DFT results

In experiments on CdP2 (P43212), the refractive index is 3.281 (single crystal, at 632.8 nm, along c, 293 K). At the BLYP level, β-CdP2 in P43212 (remark: of the electrons alone, at long wavelengths) shows a refractive index of 3.18 and a birefringence of 0.0741.